DFT results

Holes in Al2MgCl8 (C2/c) was studied in r²SCAN with spin–orbit coupling (remark: The holes are so heavy that they may hop rather than move in bands, which the calculation assumes), where its highest power factor normalised by the relaxation time at 300 K equals 5.5 ×10¹⁰ W/(m K² s), its highest power factor normalised by the relaxation time at 600 K equals 5.4 ×10¹⁰ W/(m K² s) and its highest power factor normalised by the relaxation time at 900 K equals 5.0 ×10¹⁰ W/(m K² s).
α-SnS (Pnma) (temperature: 300) was studied in Boltzmann equation in r²SCAN+rVV10, where its average κL at 300 K (BTE, r2SCAN) equals 2.47 W m⁻¹ K⁻¹, its lattice contribution to the thermal conductivity along the least conducting axis at 300 K, calculated by solving the BTE with the r²SCAN functional equals 1.43 W m⁻¹ K⁻¹, its ratio of maximum to minimum directional lattice thermal conductivity at 300 K from the Boltzmann transport equation with the r2SCAN functional equals 2.93, its mean phonon Γ/ω at 300 K (r2SCAN BTE) equals 2.20 % and its fraction of the phonon thermal conductivity carried by interband tunneling at 300 K (r2SCAN BTE) equals 4.52 %. In experiments on it, the thermal conductivity is 2.42 W/(m K) (single crystal, 300 K, light flash and DSC).
Within r2SCAN, Ta3Nb2B6 (Cmmm) is found to have a bulk modulus B of 295 GPa.
NpNa4O5 (I4/m) was studied in r²SCAN+rVV10, where its theoretical VBM–CBM gap equals 2.08 eV.
Within PBEsol, a (001) film of ScZnIn2 (about 7 Å thick ({0001} on the underlying hexagonal axes), with Hg for the outermost In) is found to have a ⟨dNN⟩ of 2.951 Å, an out-of-plane distance between the outermost atoms of 4.956 Å and a substituent–host nearest-neighbor distance in the film of 2.970 Å.
Within r²SCAN+rVV10 with HSE06 band edges, the rhombohedral NaErS2(0001)/cubic GaAs(111)B heterojunction, lattice match 3 (remark: 4f levels left out) is found to have a valence band discontinuity ΔEv (positive if higher in NaErS2) of -1.72 eV and a conduction band discontinuity ΔEc (positive if higher in NaErS2) of 0.115 eV.
AuGa on 3C-SiC(110) was studied in r²SCAN with HSE06 band edges (remark: this method failed its lab check), where its Schottky barrier to the conduction band equals 0.62 eV and its Schottky barrier to the valence band equals 1.61 eV.
Within optPBE-vdW, AuYBa2O6 (Fm-3m) (remark: without LO-TO splitting) is found to have a highest-frequency Γ mode without LO–TO splitting of 693 cm⁻¹.
amorphous La46Hf31Al23 oxide was studied in r²SCAN+rVV10 (remark: a learned potential made the glass), where its mass density equals 6.59 g/cc.
SrYPt2 (Pmn21) was studied in r2SCAN (remark: metallic, and in good metals electrons carry most of the heat), where its ratio of bulk modulus to shear modulus equals 2.51, its speed of sound (longitudinal) equals 3.53 km/s, its transverse sound velocity equals 1.80 km/s, its vm equals 2.02 km/s, its T_Debye equals 208 K and its κph,min equals 0.47 W m⁻¹ K⁻¹.
Within r²SCAN+D3(BJ)+SOC, SnInPd (P42/mmc) is found to have a near-Fermi-level density of states (DOS, window half-width ≈ 0.2 eV) of 0.323 states/eV per atom.
CuPdScY (F-43m) was studied in r2SCAN, where its Y 4d partial density of states at the Fermi level per eV per Y atom equals 0.76, its Sc 3d partial density of states at the Fermi level per eV per Sc atom equals 0.86, its Pd 4d partial density of states at the Fermi level per eV per Pd atom equals 0.20 and its Cu 3d partial density of states at the Fermi level per eV per Cu atom equals 0.12.
Within r2SCAN, Ga2InCa (P4/mmm) is found to have a Ca-site Vzz of -0.55 ×10²¹ V/m², an asymmetry parameter η of the Ca EFG tensor of 0.00, an absolute value of eQV_zz/h at the calcium nucleus of 0.540 MHz, a position of the highest-frequency peak in the calcium NQR spectrum of 0.116 MHz, an In-site Vzz of 5.34 ×10²¹ V/m² and an asymmetry parameter η of the In EFG tensor of 0.00.
Within r²SCAN+rVV10, Sn3In3Se8 (R-3m) is found to have a Se 4p PDOS per atom integrated over occupied states of 4.5 and a Se 4p-band center vs. EF (occupied states) of -3.07 eV.
melt-quenched amorphous Al0.65Na0.35O1.15 was studied in r²SCAN+rVV10 (remark: a learned potential made the glass; this method failed its lab check; its conductivities tend to be low), where its Allen-Feldman thermal conductivity at 100 K equals 0.512 W m⁻¹ K⁻¹, its Allen-Feldman thermal conductivity at 150 K equals 0.734 W m⁻¹ K⁻¹, its Allen-Feldman thermal conductivity at 200 K equals 0.886 W m⁻¹ K⁻¹, its Allen-Feldman thermal conductivity at 250 K equals 0.993 W m⁻¹ K⁻¹, its Allen-Feldman thermal conductivity at 400 K equals 1.17 W m⁻¹ K⁻¹ and its Allen-Feldman thermal conductivity at 500 K equals 1.22 W m⁻¹ K⁻¹.
Within r2SCAN, AuAgF4 (I4/mcm) is found to have an energy offset between the first and second valence bands of 0.00 eV.
Within r²SCAN+U, MoK2RbO4 (Fmm2) is found to have a splitting between the top valence band and the next same-spin band of 2.78 eV.
TaHfCrO6 (P42nm) (at 300 K) was studied in r²SCAN+U, where its lattice thermal conductivity along the a axis equals 11 W m⁻¹ K⁻¹, its LTC along the b-axis equals 11 W m⁻¹ K⁻¹ and its phonon thermal conductivity parallel to c equals 12 W m⁻¹ K⁻¹.
Pt5Ta4Ge5 (I-4) was studied in r2SCAN, where its heat of formation equals -0.53 eV atom⁻¹.
Within r²SCAN+rVV10, La4CuSe3 (P2/c) is found to have a total magnetic moment per atom of 0.04 μ_B/atom.
WO5P (Pna21) was studied in r²SCAN+U shifted to the HSE06 gap, where its RI (long-wavelength limit) equals 2.09, its ε∞ equals 4.36, its refractive index at a wavelength of 589 nm equals 2.75, its birefringence Δn at long wavelengths equals 0.210, its birefringence at a wavelength of 589 nm equals 0.643 and its absorption threshold for vertical transitions at α = 1 μm⁻¹ equals 1.88 eV.
Within r²SCAN+rVV10, Ni2TaTe3(20-1) (P21/m) (terminated by Te over Te, Ni, TaTe and Ni) is found to have a specific surface energy of 0.39 J/m^2.
C10H14B2CdCl4N2O4 (P-1) was studied in HSE06, where its theoretical VBM–CBM gap equals 3.58 eV.
ordered CdS0.5Se0.5 (R3m) was studied in LDA, where its theoretical VBM–CBM gap equals 0.00 eV.
Within r²SCAN+SOC, TiSc2C2 (C2/c) (on the lattice of Sc2VC2) is found to have a near-Fermi-level density of states (DOS, window half-width ≈ 0.2 eV) of 0.453 states/eV per atom.
Within r²SCAN+U, CoSrSeO6 (C2) is found to have a conduction-band effective mass 7° off the bc-plane normal of 4.3 m_0, a conduction-band effective mass at 7° from the c axis of 19 m_0 and a b-axis electron effective mass of 49 m_0.
Within r²SCAN+rVV10, RePCl9 (P-1) is found to have a Re-projected spin moment magnitude from a calculation with spin-orbit coupling of 1.69 μ_B.
Sn6Co6Y (P6/mmm) was studied in r2SCAN, where its heat of formation equals -0.04 eV atom⁻¹.
MnSrGe2S6 (C2/c) was studied in r²SCAN+rVV10 shifted to the HSE06 gap, where its RI (long-wavelength limit) equals 2.35, its ε∞ equals 5.52, its refractive index at a wavelength of 589 nm equals 2.52, its birefringence Δn at long wavelengths equals 0.081, its birefringence at a wavelength of 589 nm equals 0.113 and its Abbe number (νd) equals 8.1.
Within r2SCAN, Ni3Ge (Pmmn) is found to have a Ni 3d partial density of states at the Fermi level per eV per Ni atom of 0.62, a Ge 4s partial density of states at the Fermi level per eV per Ge atom of 0.040 and a Ge 4p partial density of states at the Fermi level per eV per Ge atom of 0.23.
Within r2SCAN, Ga5Au2Mg4 (P2/m) is found to have a hyperbolic window width of 0.00 eV and a mean interband ε″ (800–2500 nm) of 71.
Within r²SCAN+rVV10, BaGd2CuO5 (Pnma) is found to have an E_coh of 6.22 eV atom⁻¹.